First-principles data

1. Mg₂Ga₅ (I4/mmm, #139): DFT (r2SCAN) E_hull 0.0 meV/atom, atomization energy per atom 2.65 eV atom⁻¹, density of states at the Fermi level 0.23 per eV per atom, bare Sommerfeld coefficient 3.78 mJ/(mol K²), volumetric mass density 5.09 g/cm3
2. LuRu₂B₂ (I4/mmm, #139): PBEsol+DMFT electronic heat capacity coefficient 7.575 mJ/(mol K²)
3. Pt₂NiAl (I4/mmm, #139): DFT (r2SCAN) E_hull 24 meV/atom, atomization energy per atom 5.59 eV atom⁻¹, density of states at the Fermi level 0.59 per eV per atom, bare Sommerfeld coefficient 5.52 mJ/(mol K²), volumetric mass density 14.48 g/cm3, heat of formation with spin-orbit effects included -0.665 eV atom⁻¹
4. Hf₃Rh₅ (Pbam, #55): DFT (r2SCAN) E_hull 0.0 meV/atom, atomization energy per atom 6.73 eV atom⁻¹, density of states at the Fermi level 0.39 per eV per atom, bare Sommerfeld coefficient 7.28 mJ/(mol K²), volumetric mass density 13.53 g/cm3, heat of formation with spin-orbit effects included -0.950 eV atom⁻¹
5. pyrite-type NiSe2 (Pa-3): DFT (r2SCAN) isochoric heat capacity CV at T = 50 K 19.8 J/(mol K), isochoric heat capacity CV at T = 100 K 48.6 J/(mol K), isochoric heat capacity CV at T = 200 K 66.3 J/(mol K), isochoric heat capacity CV at T = 298 K 70.8 J/(mol K), isochoric heat capacity CV at T = 600 K 73.8 J/(mol K), isochoric heat capacity CV at T = 1000 K 74.4 J/(mol K) [experiment: heat capacity 18.04 cal/(mol K) (pyrite, powder, 298.15 K, calorimetry)]
6. Ba₅MgAg₄ (P4/mmm, #123): DFT (r2SCAN) E_hull 42 meV/atom, atomization energy per atom 2.52 eV atom⁻¹, density of states at the Fermi level 0.92 per eV per atom, bare Sommerfeld coefficient 21.8 mJ/(mol K²), volumetric mass density 5.35 g/cm3
7. Zn₂SiO₄ phase III: DFT (r2SCAN) isochoric heat capacity CV at T = 50 K 21.0 J/(mol K), isochoric heat capacity CV at T = 100 K 52.5 J/(mol K), isochoric heat capacity CV at T = 200 K 95.9 J/(mol K), isochoric heat capacity CV at T = 298 K 122.5 J/(mol K), isochoric heat capacity CV at T = 600 K 156.1 J/(mol K), isochoric heat capacity CV at T = 1000 K 167.3 J/(mol K) [experiment: Zn2SiO4 (R-3): heat capacity 123.3 J/(mol K) (298.15 K, evaluated compilation)]
8. Sr₂Ca₅Sn₃N₂ (Cmmm, #65): DFT (r2SCAN) E_hull 10 meV/atom, atomization energy per atom 3.68 eV atom⁻¹, density of states at the Fermi level 0.09 per eV per atom, bare Sommerfeld coefficient 2.4 mJ/(mol K²), volumetric mass density 4.13 g/cm3, heat of formation with spin-orbit effects included -0.903 eV atom⁻¹